Compound; Symmetry; System; experiment; Functional; Remark; Result
CuMgO7V2; Cc; temperature: 300; -; r2SCAN+U; without scattering by spins; "lattice thermal conductivity in its best direction at 300 K by the Boltzmann equation in r2SCAN+U 2.01 W/(m K); mean lattice thermal conductivity with one isotope of each element at 300 K by the Boltzmann equation in r2SCAN+U 1.58 W/(m K); lattice thermal conductivity along a at 300 K by the Boltzmann equation in r2SCAN+U 1.21 W/(m K); lattice thermal conductivity along b at 300 K by the Boltzmann equation in r2SCAN+U 1.61 W/(m K); lattice thermal conductivity along c at 300 K by the Boltzmann equation in r2SCAN+U 2.01 W/(m K)"
MgSiP2 (magnesium silicon phosphide); Pna2_1; -; -; r²SCAN; -; "highest phonon frequency 532 cm-1; highest longitudinal phonon frequency at gamma 532 cm-1; mean phonon frequency 295 cm-1; Debye temperature of the mean phonon frequency 566 K; widest phonon gap 49 cm-1; zero point energy 54.8 meV/atom"
Au5Ca; F-43m; -; -; r²SCAN; -; bulk modulus 114 GPa
Fe2S3Tl; P2_1/m; -; Fe2S3Tl (picotpaulite): density = 5.2 g/cm³ (calculated from X-ray cell); r²SCAN; -; "energy above hull 0.0 meV/atom; density 4.94 g/cm³; formation energy with spin-orbit coupling -0.562 eV/atom"
IrPt; R-3m; -; -; rev-vdW-DF2; doubtful: it includes the strain energy of another functional's geometry; energy relative to the I41/amd structure 16.05 meV/atom
Fm-3m Rh(100) on R-3m B6O(01-12), fit 2; -; -; -; r2SCAN+rVV10 with HSE06 band edges; this method failed a lab check: a barrier's change between two metals on one substrate; "electron barrier 1.62 eV; hole barrier 1.18 eV"
GeMnNiRu; F-43m; -; -; r²SCAN; -; "electrons per atom (filled shells, Ge 4s) 1.4; band centre from the Fermi level (filled shells, Ge 4s) -10.34 eV; electrons per atom (filled shells, Ge 4p) 3.1; band centre from the Fermi level (filled shells, Ge 4p) -4.93 eV"
As3HO8; P1; -; -; r2SCAN+D4; -; "shear modulus 27 GPa; Young's modulus 63 GPa"
kilchoanite (tricalcium disilicate); -; -; -; r²SCAN; -; "nearest neighbours (Si–O) 1.59 Å; nearest neighbours (Ca–O) 2.22 Å"
MnNiO6Tl2; Ibca; -; -; r2SCAN+U; -; formation energy -1.15 eV per atom
Cs3Ce2ZrS6; C2/m; -; -; r2SCAN+rVV10; -; "plasma frequency 1.36 eV; rms Fermi velocity 2.06 ×10⁵ m/s; resistivity times mean free path 59.3 ×10⁻¹⁶ Ω m²; lowest plasma frequency 1.21 eV; highest plasma frequency 1.48 eV; resistivity times mean free path along best axis 51.4 ×10⁻¹⁶ Ω m²"
B2Ca3S6; C2/c; -; -; r²SCAN; -; elastic constant (C46) -6.2 GPa
Ba3Fe2PbO9; P-3m1; -; -; PBEsol+DMFT; -; calculated band gap 0.00 eV
Re2Yb; P6_3/mmc; -; -; r²SCAN; -; "shear modulus 61.7 GPa; Young's modulus 168 GPa; Poisson ratio 0.37; density 16.7 g/cm³; hydrostatic bulk modulus 208 GPa; universal anisotropy index 0.32"
GeIr; Pnma; -; Debye temperature = 158 K (orthorhombic MnP-type, ceramic, calorimetric, low-temperature specific heat fit below 6 K); MACE-MPA-0 (machine-learned potential); -; "shear modulus (Hill average) 66.38 GPa; Young's modulus (Hill average) 175.9 GPa; Poisson's ratio (Hill average) 0.325; longitudinal speed of sound in a polycrystal 4.307 km/s; transverse speed of sound in a polycrystal 2.193 km/s; elastic Debye temperature 290.8 K"
GaZn4Zr5; P4/mmm; -; -; r²SCAN; -; "interband ε2 (0.5 eV) 38; interband ε2 (0.75 eV) 30; interband ε2 (1 eV) 25; interband ε2 (1.25 eV) 25; interband ε2 (1.5 eV) 30; interband ε2 (2 eV) 27"
CdGa4P4Se; R3m; -; -; r²SCAN; -; "density 4.559 g/cm³; mean distance to the nearest neighbour 2.391 Å; lattice constant a 3.906 Å; lattice constant c 49.15 Å; mean distance from the P site to its 4 nearest neighbours 2.384 Å"
Fe3RuSc2; R-3m; -; -; r²SCAN; -; "resistivity times mean free path along worst axis 20.0 ×10⁻¹⁶ Ω m²; spin polarisation of current 36 %"
tetragonal Mo2N (001) with a hexagonal AlB2 (10-12) overlayer; -; -; -; r2SCAN+rVV10; -; "work of separation 3.38 J/m²; shortest distance across 2.18 Å; contact potential 1.17 eV"
BiLaPd; F-43m; V_Bi center; -; DD-RSH-CAM; -; "transition level above valence band (+1/0) 0.25 eV; transition level below conduction band (+1/0) 0.01 eV"
Cs3NaMo2S8; P-3m1; -; -; r2SCAN+rVV10 shifted to the HSE06 gap; -; "calculated onset above band gap 0.26 eV; onset of direct absorption at 10 per μm 2.76 eV; direct absorption at 589 nm 0.00 per μm; efficiency of an ideal solar cell 0.5 μm thick by direct absorption 8.4 %"
Pb3O4 (lead(II,IV) oxide); Pbam; -; Pb3O4 (P42/mbc): volume = 18.20 Å³/atom (293 K, diffraction); GGA-PBEsol; -; volume 16.6 Å³ per atom
YCuS2; Pnma; Cr on Cu's site, in the growth that favours it most; -; r2SCAN with HSE06 band edges; -; formation energy with Fermi level in mid gap 1.69 eV
AsMgRu; Pnma; N_i⁰ center, supercell of 24 atoms; -; r²SCAN; -; density of states within about 0.4 eV of the Fermi level 0.392 states/eV per atom
Ni5Pt2Sb; Fmmm; -; -; r²SCAN; -; volume 12.9 Å³ per atom
ordered LaBiTe0.5Se0.5; P4mm; -; -; r2SCAN+rVV10; -; "states at the Fermi level per eV per atom of its element (La 5d) 0.035; states at the Fermi level per eV per atom of its element (La 4f) 0.015; states at the Fermi level per eV per atom of its element (Bi 6s) 0.020; states at the Fermi level per eV per atom of its element (Bi 6p) 0.21; states at the Fermi level per eV per atom of its element (Te 5s) 0.00; states at the Fermi level per eV per atom of its element (Te 5p) 0.017"
S4ScTl2Y; P2/m; -; -; r²SCAN; -; r2SCAN gap without the coupling 1.22 eV
CuInSr; P2_1/m; -; -; r²SCAN; -; "quadrupole coupling size (Cu) 29.1 MHz; highest NQR line (Cu) 14.6 MHz; field gradient Vzz (In) -15.7 ×10²¹ V/m²; field gradient's asymmetry (In) 0.13; quadrupole coupling size (In) 294 MHz; highest NQR line (In) 48.9 MHz"
F2O4SeSr2; C2/c; n-type carriers; -; r2SCAN + SOC; -; "highest power factor over relaxation time (300 K) 3.2 ×10¹⁰ W/(m K² s); highest power factor over relaxation time (600 K) 8.6 ×10¹⁰ W/(m K² s); highest power factor over relaxation time (900 K) 15 ×10¹⁰ W/(m K² s)"
F8Mg2Pd; C2/m; absolute temperature 600 K; -; r²SCAN; -; "median free path (heat carriers) 10 nm; median speed (heat carriers) 2.7 km/s; median lifetime (heat carriers) 3.4 ps"
Co-P-Mo glass (21 at.% P and 8 at.% Mo, balance Co); -; -; -; r²SCAN; a learned potential made the glass; "harmonic heat capacity (500 K) 0.428 J/(g K); harmonic heat capacity (600 K) 0.433 J/(g K)"
4H-silicon carbide; -; C_i center; -; HSE; -; "transition level above valence band (+2/+1) 1.00 eV; transition level below conduction band (+2/+1) 2.14 eV; transition level above valence band (+1/0) 1.53 eV; transition level below conduction band (+1/0) 1.61 eV; transition level above valence band (0/-1) 2.57 eV; transition level below conduction band (0/-1) 0.57 eV"